DFT results

Task: estimate the RPBE result for ThPtGe [P6_3mc] (compare: mixture).
Answer: V_RPBE 22.38 A^3/atom and formation energy computed using the RPBE functional -1.092 eV per atom

Q: What does RPBE give for Ta3Sb [Pm-3n] (compare: elements)?
A: The V_RPBE is 18.90 A^3/atom and the formation energy computed using the RPBE functional is -0.079 eV per atom.
Experimentally, it has a volume of 18.24 Å³/atom (diffraction).

Task: estimate the r²SCAN result for CsCaTaO4 [I-4] (remark: without LO-TO splitting).
Answer: highest optical phonon frequency at Γ 892 cm⁻¹

Task: estimate the r2SCAN+rVV10 result for GeCl2 [P-3].
Answer: calculated bandgap energy 2.95 eV